The element iridium (Ir) has a first ionization potential of 865 kJ/mol.

What is the first ionization potential of erbium (Er)? It is 589 kJ/mol.

Copper (Cu) has a first ionization potential of 745 kJ/mol.

The element thulium (Tm) has a first ionization potential of 597 kJ/mol.